We ran r²SCAN on skutterudite IrSb3 and found that its heat of formation is -0.40 eV atom⁻¹. Measurements on IrSb3 (Im-3) find a formation enthalpy of -182 kJ/mol (powder, high-temperature direct synthesis calorimetry).
When InNaO6Se2 (Pnma, no. 62) is calculated with r²SCAN, the heat of formation is -1.35 eV atom⁻¹.
When IrLi2Sb (F-43m, no. 216) is calculated with rev-vdW-DF2, the heat of formation is -0.28 eV atom⁻¹.
When Cr2Ga4Sc (I4/mmm, no. 139) is calculated with r²SCAN, the heat of formation is -0.31 eV atom⁻¹.
When O8PoTh3 (R-3m, no. 166) is calculated with HSE, the heat of formation is -3.22 eV atom⁻¹.
We ran r²SCAN+rVV10 on CsIn2RbSb2Te2 (P21/c, no. 14) and found that its heat of formation is -0.65 eV atom⁻¹.
When NbTaTe8 (P422, no. 89) is calculated with AM05, the heat of formation is -0.31 eV atom⁻¹.
When CrSi (P213) is calculated with r²SCAN, the heat of formation is -0.17 eV atom⁻¹. As measured, it has a formation enthalpy of -13.1 kcal/mol (298 K).
We ran PET-MAD-S 1.6 (machine-learned potential) on F14In2SbSc3 (Imm2, no. 44) and found that its heat of formation is -3.40 eV atom⁻¹.
When SrNiAlSi2 (I-4m2) is calculated with r²SCAN, the heat of formation is -0.47 eV atom⁻¹.
We ran PET-OMAD-S (machine-learned potential) on LaPSSc (R3m, no. 160) and found that its heat of formation is -1.79 eV atom⁻¹.
We ran vdW-DF3-opt2 on SnV (P6/mmm, no. 191) and found that its heat of formation is -0.04 eV atom⁻¹.
We ran r²SCANh on α-B3BiO6 and found that its heat of formation is -2.31 eV atom⁻¹.
When Cd5Mn3Se4Te4 (R3m, no. 160) is calculated with MACE-MPA-0 (machine-learned potential) (remark: not the ground state), the heat of formation is -0.44 eV atom⁻¹.
When AuPdPtTi (I-4m2, no. 119) is calculated with DFT-LDA (remark: doubtful: it includes the strain energy of another functional's geometry), the heat of formation is -0.66 eV atom⁻¹.
When Lu2O5Si (C2/c, no. 15) is calculated with r²SCAN, the heat of formation is -3.43 eV atom⁻¹.
When LiCaYS3 (C2/m) is calculated with r²SCAN, the heat of formation is -2.19 eV atom⁻¹.
When BaCa2Mg (I4/mmm, no. 139) is calculated with r²SCAN, the heat of formation is -0.01 eV atom⁻¹.
We ran r²SCAN on YRe4Si2 (P42/mnm) and found that its heat of formation is -0.52 eV atom⁻¹.
When C2Hf3In2V (P3m1, no. 156) is calculated with r²SCAN, the heat of formation is -0.68 eV atom⁻¹.
When Zr2Sn3Si (Pmma) is calculated with r²SCAN, the heat of formation is -0.39 eV atom⁻¹.
We ran LAK on GaAlNAs (Pmn21) (remark: doubtful: it includes the strain energy of another functional's geometry) and found that its heat of formation is -0.60 eV atom⁻¹.
When rock-salt RbCl (Fm-3m) is calculated with PBE+D3, the heat of formation is -2.10 eV atom⁻¹. Experiment gives RbCl (Fm-3m) a formation enthalpy of -430.5 kJ/mol (298 K, thermochemical table).
We ran r²SCAN on a random substitutional alloy of Zr0.5Sc0.5B12 (Fm-3m, no. 225) and found that its heat of formation is -0.23 eV atom⁻¹.